Calculated properties

formula, space group, system, observed, functional, remark, result
AlMg3Pd2, "Fd-3m, cubic", -, -, r²SCAN, -, energy above the convex hull 0.0 meV per atom; cohesion energy 3.47 eV atom⁻¹; electronic DOS g(E_F) 0.40 per eV per atom; γ_band 5.70 mJ/(mol K²); crystallographic density D_x 5.01 g/cc
Ni8PdV2, "P-1, triclinic", -, -, r²SCAN, -, energy above the convex hull 77 meV per atom; cohesion energy 4.70 eV atom⁻¹; electronic DOS g(E_F) 0.84 per eV per atom; γ_band 21.9 mJ/(mol K²); crystallographic density D_x 9.12 g/cc
zincblende MnTe, -, -, MnTe (P63/mmc): heat capacity 72.3 J/(mol K) (298 K), r2SCAN+rVV10, -, C_v(50 K) 21.8 J/(mol K); C_v(100 K) 36.6 J/(mol K); C_v(200 K) 45.8 J/(mol K); C_v(298 K) 48.0 J/(mol K); C_v(600 K) 49.4 J/(mol K); C_v(1000 K) 49.8 J/(mol K)
A15 Fe, -, -, "Fe (Im-3m): cohesive energy 406 kJ/mol (heat of atomization), Sommerfeld coefficient 4.77 mJ/(mol K²); Fe (α, bcc, Im-3m): density 7.87 g/cm³ (298 K)", r²SCAN, -, energy above the convex hull 81 meV per atom; cohesion energy 4.58 eV atom⁻¹; electronic DOS g(E_F) 0.85 per eV per atom; γ_band 2.00 mJ/(mol K²); crystallographic density D_x 7.72 g/cc
Y5Cu, P4/mmm, -, -, r²SCAN, -, energy above the convex hull 59 meV per atom; cohesion energy 4.10 eV atom⁻¹; electronic DOS g(E_F) 1.09 per eV per atom; γ_band 15.36 mJ/(mol K²); crystallographic density D_x 4.80 g/cc
HfSrZn4, "P6/mmm, hexagonal", -, -, r²SCAN, -, energy above the convex hull 0.0 meV per atom; cohesion energy 2.64 eV atom⁻¹; electronic DOS g(E_F) 0.37 per eV per atom; γ_band 5.28 mJ/(mol K²); crystallographic density D_x 7.14 g/cc; ΔE_f with SOC -0.296 eV atom⁻¹
CdInLi6, "Amm2, orthorhombic", -, -, r²SCAN, -, energy above the convex hull 13 meV per atom; cohesion energy 1.84 eV atom⁻¹; electronic DOS g(E_F) 0.30 per eV per atom; γ_band 5.60 mJ/(mol K²); crystallographic density D_x 3.05 g/cc
Mg2Pd3Sc, "Cmmm, orthorhombic", -, -, r²SCAN, -, energy above the convex hull 0.0 meV per atom; cohesion energy 4.09 eV atom⁻¹; electronic DOS g(E_F) 0.43 per eV per atom; γ_band 6.06 mJ/(mol K²); crystallographic density D_x 6.93 g/cc
ordered Cd0.5Zn0.5O, "P3m1, trigonal", -, -, r²SCAN, -, C_v(50 K) 11.4 J/(mol K); C_v(100 K) 21.0 J/(mol K); C_v(200 K) 34.6 J/(mol K); C_v(298 K) 41.4 J/(mol K); C_v(600 K) 47.4 J/(mol K); C_v(1000 K) 49.0 J/(mol K)
BaO8V3, "P2_1/m, monoclinic", -, -, r2SCAN+U, -, vibrational entropy at 50 K 26 J/(mol K); vibrational entropy at 100 K 78 J/(mol K); vibrational entropy at 200 K 178 J/(mol K); vibrational entropy at 298 K 258 J/(mol K); vibrational entropy at 600 K 432 J/(mol K); vibrational entropy at 1000 K 576 J/(mol K)
S3Sc2, "R-3c, rhombohedral", -, S3Sc2 (Fddd): standard entropy 29.5 cal/(mol K) (298 K), PET-OMAD-S (machine-learned potential), -, minimum optical phonon frequency ω_min at the Γ point (imaginary modes negative) 112.5 1/cm; α_V/3 (300 K) 8.311 ×10⁻⁶ K⁻¹; mean Gruneisen parameter ⟨γ⟩ (300 K) 1.138; heat capacity C_p at 300 K 113.80 J/(mol K); entropy at 298.15 K 135.30 J/(mol K)
TaNbW2, Fm-3m, -, -, PBEsol+DMFT, -, electronic heat capacity coefficient 6.564 mJ/(mol K²)
Hf4Ru7Si6, Im-3m, -, -, r²SCAN, -, energy above the convex hull 65 meV per atom; cohesion energy 6.55 eV atom⁻¹; electronic DOS g(E_F) 0.38 per eV per atom; γ_band 15.3 mJ/(mol K²); crystallographic density D_x 10.35 g/cc; ΔE_f with SOC -0.815 eV atom⁻¹
SrPdPtGa2, P4/nmm, -, -, r²SCAN, -, energy above the convex hull 0.0 meV per atom; cohesion energy 4.33 eV atom⁻¹; electronic DOS g(E_F) 0.46 per eV per atom; γ_band 5.45 mJ/(mol K²); crystallographic density D_x 8.86 g/cc; ΔE_f with SOC -0.862 eV atom⁻¹
Al3LaSc2, "P4/mmm, tetragonal", -, -, r²SCAN, -, energy above the convex hull 46 meV per atom; cohesion energy 4.22 eV atom⁻¹; electronic DOS g(E_F) 0.52 per eV per atom; γ_band 7.32 mJ/(mol K²); crystallographic density D_x 3.93 g/cc
ordered BaTe0.25S0.75, "Cmmm, orthorhombic", -, -, r2SCAN+rVV10, -, C_v(50 K) 23.2 J/(mol K); C_v(100 K) 39.0 J/(mol K); C_v(200 K) 46.6 J/(mol K); C_v(298 K) 48.4 J/(mol K); C_v(600 K) 49.6 J/(mol K); C_v(1000 K) 49.8 J/(mol K)
amorphous Co41B24P20Fe15, -, -, -, r²SCAN, a learned potential made the glass, phonon entropy S_ph (T = 300 K) 2.60 k_B per atom; zero-point energy 57.4 meV per atom
CoMnP2, "Pmc2_1, orthorhombic", -, -, r²SCAN, -, energy above the convex hull 55 meV per atom; cohesion energy 4.21 eV atom⁻¹; electronic DOS g(E_F) 0.41 per eV per atom; γ_band 3.84 mJ/(mol K²); crystallographic density D_x 6.25 g/cc
Br6Rb2Sb, "Fm-3m, cubic", -, -, r2SCAN+rVV10, -, energy above the convex hull 0.0 meV per atom; cohesion energy 2.75 eV atom⁻¹; electronic DOS g(E_F) 0.34 per eV per atom; γ_band 7.20 mJ/(mol K²); crystallographic density D_x 4.30 g/cc; ΔE_f with SOC -1.259 eV atom⁻¹
amorphous Al45Sr27Si23Ba5 oxynitride with 32% N, -, -, -, r2SCAN+rVV10, a learned potential made the glass, phonon entropy S_ph (T = 300 K) 2.10 k_B per atom; zero-point energy 83.3 meV per atom
LiNa4Pa3S8, "R-3m, rhombohedral", -, -, r²SCAN, -, energy above the convex hull 39 meV per atom; cohesion energy 4.76 eV atom⁻¹; electronic DOS g(E_F) 0.39 per eV per atom; γ_band 14.9 mJ/(mol K²); crystallographic density D_x 4.76 g/cc; ΔE_f with SOC -1.718 eV atom⁻¹
alpha-Zn2V2O7, C2/c, -, "bulk modulus 58 GPa (powder, synchrotron XRD under pressure); Zn2V2O7 (C2/m): volume 12.71 Å³/atom (diffraction)", r²SCAN, -, volume V at T = 300 K 13.24 Å³/atom; ρ(300 K) 3.93 g/cc; static bulk modulus B_0 52 GPa; bulk modulus of elasticity at 0 K 52 GPa; bulk modulus of elasticity at 300 K 52 GPa; Cp at 300 K 205 J/(mol K)
BaCu4Pr3, "Pmmm, orthorhombic", element: Ba, -, "a learned potential, harmonic, at constant volume, without any electrons' part, on a structure that the potential relaxed and DFT didn't", -, MLIP harmonic C_V(298 K) 194.4 J/(mol K)
Al3CoNb2, "P6_3/mmc, hexagonal", -, -, r²SCAN, -, energy above the convex hull 0.0 meV per atom; cohesion energy 5.20 eV atom⁻¹; electronic DOS g(E_F) 0.63 per eV per atom; γ_band 8.88 mJ/(mol K²); crystallographic density D_x 6.10 g/cc